Computed values

monoclinic Cr2NiS4 (space group C2/m, monoclinic) by r²SCAN => max. atomic moment 2.62 Bohr magnetons, magnetization 0.00 T [experimental value: ordered moment 2 μB (monoclinic, for Cr, neutron diffraction)]
triclinic ZrCu2O4 (space group P-1, triclinic) by r²SCAN => max. atomic moment 0.60 Bohr magnetons, magnetization 0.00 T, energy advantage of parallel spin alignment over the best alternative arrangement -38 meV per magnetic atom
tetragonal InCoF7 (space group P4/nmm, tetragonal) by r²SCAN+U+rVV10 => max. atomic moment 3.21 Bohr magnetons, magnetization 0.00 T, energy advantage of parallel spin alignment over the best alternative arrangement -28 meV per magnetic atom
orthorhombic GaCo2F7 (space group C222_1, orthorhombic) by r²SCAN+U => max. atomic moment 2.63 Bohr magnetons
monoclinic MoNi2Se5 (space group P2/c, monoclinic) by r²SCAN+rVV10 => max. atomic moment 0.51 Bohr magnetons, magnetization 0.02 T, spin polarization ratio at the Fermi energy (absolute value) 14 %
monoclinic CrAlScFeTe6 (space group P2_1/c, monoclinic) by r²SCAN+rVV10 => max. atomic moment 3.46 Bohr magnetons, magnetization 0.00 T, energy advantage of parallel spin alignment over the best alternative arrangement -85 meV per magnetic atom
O3-CrLiO2 by HSE => max. atomic moment 2.43 Bohr magnetons, magnetization 0.00 T, energy advantage of parallel spin alignment over the best alternative arrangement -49 meV per magnetic atom [experimental value: ordered moment 2.68 μB (for Cr, give or take 0.13)]
hexagonal Ti7Zr3Si6 (space group P-62m, hexagonal) by r²SCAN => max. atomic moment 0.26 Bohr magnetons, magnetization 0.00 T, spin polarization ratio at the Fermi energy (absolute value) 0.00 %, energy advantage of parallel spin alignment over the best alternative arrangement -4 meV per magnetic atom